Simulation summary

PET-OMAD-S (machine-learned potential) predicts that the Ti-Pt compound Ti₂Pt in I4/mmm, No. 139 has a lowest optical-branch frequency at the BZ center (negative for an imaginary mode) of 152.4 cm⁻¹, an average linear CTE at 300 K of 11.72 ppm/°C, a Grüneisen constant γ at 300 K of 2.204, a C_p at 300 K of 71.10 J/(mol K) and a S_298.15 of 98.70 J/(mol K).

PET-OMAD-S (machine-learned potential) predicts that wurtzite AlN in P6₃mc, No. 186 has a lowest optical-branch frequency at the BZ center (negative for an imaginary mode) of 225.3 cm⁻¹, an average linear CTE at 300 K of 3.350 ppm/°C, a linear thermal expansion coefficient perpendicular to the c axis at 300 K of 4.190 ppm/°C, a c-axis coefficient of thermal expansion (CTE) at 300 K of 1.669 ppm/°C, a Grüneisen constant γ at 300 K of 0.795 and a C_p at 300 K of 30.82 J/(mol K). Experiment gives it a linear thermal expansion coefficient of 4 10⁻⁶/K (298 to 473 K), a linear thermal expansion coefficient of 5.3 10⁻⁶/K (hexagonal, in the basal plane), a linear thermal expansion coefficient of 4.2 10⁻⁶/K (along c, 293 to 1073 K) and a heat capacity of 30 J/(mol K) (wurtzite, 300 K).

GGA-PBEsol gives CaMg2Sb2 in P-3m1 a lowest optical-branch frequency at the BZ center (negative for an imaginary mode) of 77.49 cm⁻¹, an average linear CTE at 300 K of 14.33 ppm/°C, a linear thermal expansion coefficient perpendicular to the c axis at 300 K of 12.36 ppm/°C, a c-axis coefficient of thermal expansion (CTE) at 300 K of 18.27 ppm/°C, a Grüneisen constant γ at 300 K of 1.293 and a C_p at 300 K of 120.20 J/(mol K).

r²SCAN predicts that La2Hf2O7 in C2/m has a lowest optical-branch frequency at the BZ center (negative for an imaginary mode) of 77.04 cm⁻¹, an average linear CTE at 300 K of 0.737 ppm/°C, a Grüneisen constant γ at 300 K of 0.119, a C_p at 300 K of 221.3 J/(mol K) and a S_298.15 of 265.0 J/(mol K). In the lab, La2Hf2O7 (Fd-3m) shows a linear thermal expansion coefficient of 8.76 10⁻⁶/K, a heat capacity of 229.4 J/(mol K) (298.15 K, adiabatic calorimetry) and a standard entropy of 246.9 J/(mol K) (298.15 K, adiabatic calorimetry).